{"compound": "Zn2MnV3O8", "space_group": "No. 12", "method": "r2SCAN+U", "E_f [eV/atom]": -2.24}
{"compound": "Mn2AlInN", "space_group": "P4/mmm", "method": "RPA@PBEsol", "remark": "doubtful: it includes the strain energy of another functional's geometry", "E_f [eV/atom]": -0.07}
{"compound": "Ga2Al3P2Bi3", "space_group": "No. 160", "method": "r²SCAN", "E_f [eV/atom]": -0.15}
{"compound": "Mg2Fe2O5", "space_group": "No. 164", "method": "r²SCAN", "E_f [eV/atom]": -2.19}
{"compound": "SrAs2P", "space_group": "C2/m", "method": "r2SCAN+rVV10", "E_f [eV/atom]": -0.75}
{"compound": "Pt5Ag3", "space_group": "No. 38", "method": "r²SCAN", "E_f [eV/atom]": -0.04}
{"compound": "Li2CuSiO4", "space_group": "No. 15", "method": "r²SCAN", "E_f [eV/atom]": -2.19}
{"compound": "LaAlCO", "space_group": "No. 186", "method": "GGA-PBEsol", "E_f [eV/atom]": -1.47}
{"compound": "HgCd3SeTe3", "space_group": "No. 156", "method": "PET-OMAD-S+D3(BJ) (machine-learned potential)", "E_f [eV/atom]": -0.25}
{"compound": "IrSbTe", "space_group": "No. 14", "method": "r²SCAN", "E_f [eV/atom]": -0.48}
{"compound": "CeCo2Ge2", "space_group": "No. 139", "method": "GGA-PBEsol", "E_f [eV/atom]": -0.60}
{"compound": "SrCo2Ga2", "space_group": "No. 129", "method": "MACE-MPA-0 (machine-learned potential)", "E_f [eV/atom]": -0.16}
{"compound": "Ba2Ga3Si", "space_group": "P-6m2", "method": "r²SCAN", "E_f [eV/atom]": -0.56}
{"compound": "Hf4ZrMn5", "space_group": "No. 123", "method": "PET-OMat-S (machine-learned potential)", "E_f [eV/atom]": -0.15}
{"compound": "GaAl3As3Bi", "space_group": "No. 160", "method": "PET-OMAD-S (machine-learned potential)", "E_f [eV/atom]": -0.23}
{"compound": "CuZn2P2O8", "space_group": "No. 2", "method": "r²SCAN", "E_f [eV/atom]": -2.04}
{"compound": "CaTa2O6", "space_group": "P4/mmm", "method": "HSE", "E_f [eV/atom]": -3.11}
{"compound": "C3H7ClFN", "space_group": "P21/c", "method": "r2SCAN+rVV10", "E_f [eV/atom]": -0.41}
{"compound": "Ta3MnFe8", "space_group": "R3m", "method": "r²SCAN", "E_f [eV/atom]": -0.10}
{"compound": "Ti3Mo3Ga2", "space_group": "Pmm2", "method": "r²SCAN", "E_f [eV/atom]": -0.27}
{"compound": "MgCdZn3S5", "space_group": "R3m", "method": "vdW-DF-cx", "remark": "doubtful: it includes the strain energy of another functional's geometry", "E_f [eV/atom]": -0.94}
{"compound": "Ti2N", "space_group": "No. 164", "method": "HSE", "E_f [eV/atom]": -1.40, "expt.": "Ti2N (P42/mnm): formation enthalpy -397.4 kJ/mol (handbook value quoted as experimental)"}
{"compound": "CrMn2AlC", "space_group": "No. 123", "method": "r²SCAN", "E_f [eV/atom]": -0.15}
{"compound": "Zr5CBi3", "space_group": "No. 193", "method": "r²SCAN", "E_f [eV/atom]": -0.58}